Formula; Symmetry; Case; experimental value; Method; Remark; Result
BiInO4; P2/c; (110) surface, ending in 2 O over BiIn; -; r2SCAN; -; tensile surface stress averaged over directions -0.8 N/m
Ba2EuTaO6; R-3; -; -; r2SCAN; -; "electron mass (in the ab plane) 7.0 m_e; electron mass (along c) 5.8 m_e"
Ta6NiPt3; Amm2; -1.5% biaxial strain parallel to (100); -; PBEsol; -; "lattice constant a 4.708 Å; lattice constant b 4.582 Å; lattice constant c 14.79 Å; density 18.01 g/cm³; mean distance to the nearest neighbour 2.673 Å; shortest distance from Pt to its first shell of neighbours 2.629 Å"
PtSnS3; Pnma; -; -; r2SCAN+rVV10; -; "electrons per atom (filled shells, Pt 5d) 8.2; band centre from the Fermi level (filled shells, Pt 5d) -5.01 eV; electrons per atom (filled shells, Sn 5s) 1.8; band centre from the Fermi level (filled shells, Sn 5s) -5.90 eV; electrons per atom (filled shells, Sn 5p) 1.8; electrons per atom (filled shells, S 3p) 4.5"
LaPtAg; Cmcm; -; -; r2SCAN; -; volume 23.4 Å³/atom
Tl2Cr2GeSe6; C2/m; -; -; r2SCAN+rVV10; -; "electron mass (at 10° from the normal to the bc plane) 1.0 m_e; electron mass (along b) 1.7 m_e; electron mass (at 10° from c) 1.8 m_e"
NaVSi2O6 pyroxene; -; -; a = 9.634, b = 8.741, c = 5.296 Å (on the paper's own axes); revTPSS; -; "lattice constant a 9.745 Å; lattice constant b 8.739 Å; lattice constant c 5.310 Å; cell angle β 106.80 degrees"
LiFe6Ge4; R-3m; -; -; r2SCAN; -; net magnetic moment 0.00 μB/atom
CmIrO4; P2_1/c; -; -; r2SCAN; -; formation energy with spin-orbit coupling -1.992 eV/atom
zinc-blende boron monoarsenide; -; V_{B}-mediated Ge_{B} diffusion, q=-2; -; RPA+ on HSE06's orbitals; "HSE06's own value at that k-point differs by 0.41 eV from that with the cell's usual sampling, so the defect's levels disperse or its state differs; this method missed its lab check"; migration barrier (in all three dimensions) 3.81 eV
hexagonal BaAl2O4; P63; Ti on Al's site, site 6c at 0.15 0.33 0.7; -; HSE06; -; "transition level above valence band (+1/0) 4.73 eV; transition level below conduction band (+1/0) 1.07 eV"
BiGeTe3; P-31m; at a temperature of 600 K; -; r2SCAN+rVV10; -; "median speed (heat carriers along the best direction) 1.1 km/s; median lifetime (heat carriers along the best direction) 12 ps"
Ga3Al3Sb2PAs3; Cm; +3% uniaxial strain along [100], other dimensions held; -; SCAN; doubtful; mean electron effective mass 0.20 m_e
TiMn2AlC2; P63/mmc; -; -; r2SCAN; -; "electrons per atom (filled shells, Ti 3d) 2.9; band centre from the Fermi level (filled shells, Ti 3d) -3.57 eV; electrons per atom (filled shells, Mn 3d) 5.7; band centre from the Fermi level (filled shells, Mn 3d) -2.93 eV; electrons per atom (filled shells, Al 3p) 2.4; band centre from the Fermi level (filled shells, Al 3p) -3.59 eV"
MgScCo3Ni; R3m; -; -; OFR2; doubtful: it includes the strain energy of another functional's geometry; energy of mixing from MgScNi4 and MgScCo4 in the F-43m structure -0.149 meV/atom
Mn5Sn7; I4mm; -; -; r2SCAN; -; states at the Fermi level 0.50 per eV per atom
NbRh3 (111) on a rhombohedral Al2O3 (0001) substrate; -; -; -; r2SCAN+rVV10 with HSE06 band edges; this method failed a lab check: a barrier's change between two metals on one substrate; "electron barrier 4.06 eV; hole barrier 4.14 eV"
RbCuC2; P42/mmc; neutral C vacancy, 32-atom cell; -; r2SCAN; -; net spin moment of the cell 2 μB
ordered In0.875Ga0.125P; F-43m; In-on-Ga antisite, in the growth environment that most promotes this defect; -; r2SCAN+rVV10 with HSE06 band edges; Its formation energy is below zero at every Fermi level, so either the crystal takes up this defect in bulk, or a competing phase that would limit it isn't listed; formation energy with Fermi level at valence band top (charge 0) -0.28 eV
Ba2Pd6GeB; R-3m; -; -; r2SCAN; -; volume 19.4 Å³/atom
Y2RuSi; P4/mmm; lattice parameters set to Y2RuAl values; -; WC; -; "density of states within about 0.2 eV of the Fermi level 0.505 states/eV per atom; mean Fermi velocity 5.372 10⁵ m/s"
MnRhAs; P-62m; -; -; r2SCAN; -; "plasma frequency 2.43 eV; rms Fermi velocity 2.45 ×10⁵ m/s; resistivity times mean free path 23.4 ×10⁻¹⁶ Ω m²; lowest plasma frequency 2.30 eV; highest plasma frequency 2.68 eV; resistivity times mean free path along best axis 22.4 ×10⁻¹⁶ Ω m²"
BaPd2Si2; Cmcm; -; -; r2SCAN; -; "elastic constant (C11) 169 GPa; elastic constant (C12) 56.6 GPa; elastic constant (C13) 15.5 GPa; elastic constant (C22) 143 GPa; elastic constant (C23) 37.1 GPa; elastic constant (C33) 81.2 GPa"
Y2FeO4; I4/mmm; -; -; MACE-MPA-0 (machine-learned potential); -; volume 12.7 Å³/atom